First-principles data

the NiSb(10-10) [P63/mmc]/AlSb(110) [F-43m] contact was studied in r²SCAN+rVV10 with HSE06 band edges (remark: this method failed a lab check: a barrier's change between two metals on one substrate), where its barrier height Φ_Bn equals 1.03 eV and its barrier height Φ_Bp equals 0.52 eV.
orthorhombic Ag3Sn was studied in r²SCAN, where its thermal pressure slope ∂P_th/∂T along a at 300 K equals 6.2 MPa/K, its b-axis thermal pressure coefficient at 300 K equals 6.4 MPa/K and its temperature derivative of thermal pressure in the c direction at 300 K equals 6.1 MPa/K.
Experiment gives Ti3Cu4 (I4/mmm) an ordered moment of 0.17 μB (single crystal, for Ti, 5 K, single-crystal neutron diffraction). Within PBEsol, tetragonal Ti3Cu4 in I4/mmm, No. 139 is found to have an electronic density of states near the Fermi level (within about 0.2 eV) of 0.523 states/eV per atom, a spin polarisation of the electronic states near the Fermi level of 1.71 % and a max. atomic spin moment m_s of 0.249 Bohr magnetons.
tetragonal MgSc8S4 in I4/m, No. 87 was studied in r²SCAN, where its Im ε_inter at ħω = 0.5 eV equals 48, its Im ε_inter at ħω = 0.75 eV equals 46, its Im ε_inter at ħω = 1 eV equals 33, its Im ε_inter at ħω = 1.25 eV equals 17, its Im ε_inter at ħω = 1.5 eV equals 14 and its Im ε_inter at ħω = 2 eV equals 12.
Within r²SCAN, tetragonal Y2IrCuC in P4/mmm, No. 123 is found to have a bare Drude plasma energy of 3.96 eV, a minimum unscreened plasma energy over polarizations of 3.86 eV, a lowest plasmon energy ħω_pl of 11.35 eV, an α_s (opaque sample) of 50 %, a daylight transmission at 10 nm thickness of 33 % and a width of the photon-energy range with hyperbolic dispersion of 0.00 eV.
Within PBEsol, rhombohedral MgCd2ZnS4 in R3m, No. 160 is found to have a Debye temperature from elastic constants of 263.2 K.
Within r²SCAN, orthorhombic Zr9V4S in Cmcm, No. 63 is found to have a Zr–S nearest-neighbor distance of 2.61 Å, a distance between nearest vanadium atoms of 2.66 Å and a Zr–V nearest-neighbor distance of 2.82 Å.
Al on Si's site next to interstitial Cu in α-quartz SiO2 in P3221 was studied in HSE06, where its (+/0) CTL above the VBM equals 2.63 eV and its donor ionization energy (+/0) equals 5.15 eV.